Calculated properties

Nb5Ge2As in I4/mcm by r2SCAN meta-GGA => Nb 4d PDOS per atom integrated over occupied states 4.3, occupied Nb 4d band centre relative to EF -2.75 eV, Ge 4s PDOS per atom integrated over occupied states 1.2, occupied Ge 4s band centre relative to EF -10.14 eV, Ge 4p PDOS per atom integrated over occupied states 2.8, occupied Ge 4p band centre relative to EF -4.22 eV
GaTeBr in Cmc21 by r²SCAN+rVV10 => G-modulus 13.6 GPa, modulus of elasticity in tension 33.5 GPa, Poisson's ratio σ 0.23, ρ 4.97 g/cm3, bulk modulus −V(∂P/∂V) 18.2 GPa, A^U 2.2 [measured: GaTeBr (phase not stated): density = 4.83 g/cm³]
MgNaF₃ in Pnma by BLYP => B0 66 GPa [measured: bulk modulus = 81 GPa (orthorhombic perovskite, powder, XRD equation of state)]
GaIn₂Zn₂ in P4/mbm by r2SCAN meta-GGA => optical reflectivity R at 450 nm 90 %, optical reflectivity R at 550 nm 90 %, optical reflectivity R at 633 nm 91 %, optical reflectivity R at 650 nm 91 %
SnMgAg₂S₄ in P-42m, hole transport by r²SCAN with spin–orbit coupling (remark: The undoped crystal's own electrons and holes change the coefficient by 10 μV/K or more up to 10¹⁹ per cm³ at 900 K, and the second set's often at heavier doping and lower temperature too. Those values hang on the gap, and on giving electrons and holes the same relaxation time. r2SCAN usually makes a gap too narrow. HSE06 gives these bands a gap of 1.58 eV) => 600 K Seebeck coefficient when doped to 1e+18 carriers per cubic centimeter 724 μV K⁻¹, 600 K Seebeck coefficient when doped to 1e+19 carriers per cubic centimeter 527 μV K⁻¹, 600 K Seebeck coefficient when doped to 1e+20 carriers per cubic centimeter 333 μV K⁻¹, 600 K Seebeck coefficient when doped to 1e+21 carriers per cubic centimeter 164 μV K⁻¹
IrZr₆Se₂ in P-62m by r2SCAN meta-GGA => ΔHf -0.91 eV atom⁻¹
La3LuBeS7 in P63, at 600 K by r2SCAN meta-GGA => phonon frequency below which 50% of the heat is carried for a grain size of 100 nm 41 cm⁻¹, phonon frequency below which 90% of the heat is carried for a grain size of 100 nm 140 cm⁻¹
Ag2InF5 in Cmcm, electrons by r²SCAN with spin–orbit coupling => 300 K Seebeck coefficient when doped to 1e+18 carriers per cubic centimeter -410 μV K⁻¹, 300 K Seebeck coefficient when doped to 1e+19 carriers per cubic centimeter -219 μV K⁻¹, 300 K Seebeck coefficient when doped to 1e+20 carriers per cubic centimeter -71 μV K⁻¹
Re₂VN₂ in P6₃/mmc by r2SCAN meta-GGA => ρ 14.61 g/cm3, ΔE vs. competing phases -13 meV per atom, cohesive energy per atom 6.48 eV atom⁻¹, DOS at the Fermi level 0.26 per eV per atom
BaCo₂P₂O₈ in R-3, at 300 K by r²SCAN+U => intragrain lattice thermal conductivity along a for a grain size of 100 nm 3.7 W/mK, b-axis lattice thermal conductivity of a single 100 nm grain 3.7 W/mK, lattice thermal conductivity along the c axis within a single 100 nm grain 1.4 W/mK
AsTeSe2 in P1, electrons by r²SCAN with spin–orbit coupling (remark: The undoped crystal's own electrons and holes change the coefficient by 10 μV/K or more up to 10¹⁸ per cm³ at 900 K, and the second set's often at heavier doping and lower temperature too. Those values hang on the gap, and on giving electrons and holes the same relaxation time. r2SCAN usually makes a gap too narrow. HSE06 gives these bands a gap of 1.35 eV) => 300 K Seebeck coefficient when doped to 1e+18 carriers per cubic centimeter -533 μV K⁻¹, 300 K Seebeck coefficient when doped to 1e+19 carriers per cubic centimeter -337 μV K⁻¹, 300 K Seebeck coefficient when doped to 1e+20 carriers per cubic centimeter -158 μV K⁻¹, 300 K Seebeck coefficient when doped to 1e+21 carriers per cubic centimeter -53 μV K⁻¹
Ca3SbBO3 in P63/mmc by DD-RSH-CAM with spin-orbit coupling => calculated band gap 3.27 eV
Ti₂GaSiN₅ in C2/c by r2SCAN meta-GGA => ρ 4.59 g/cm3, ΔE vs. competing phases 91 meV per atom, cohesive energy per atom 5.81 eV atom⁻¹
CeV2O6(IO3) in Pbcm by r2SCAN meta-GGA => shortest V–O distance 1.64 Å, shortest I–O distance 1.79 Å, shortest Ce–O distance 2.37 Å
wurtzite CdO in P6₃mc by r2SCAN meta-GGA => lowest ω_opt(Γ) (< 0 if imaginary) 58.74 cm⁻¹, lattice contribution to the c-axis thermal conductivity at room temperature 19.91 W/mK
luzonite-type Ga₃InP₄ in P-43m, native phosphorus interstitial by r²SCAN with HSE06 band edges => trap level Et − Ev (+3/+1) 0.14 eV, trap depth Ec − Et (+3/+1) 1.91 eV, trap level Et − Ev (+1/0) 0.63 eV, trap depth Ec − Et (+1/0) 1.42 eV, trap level Et − Ev (0/-1) 1.36 eV, trap depth Ec − Et (0/-1) 0.69 eV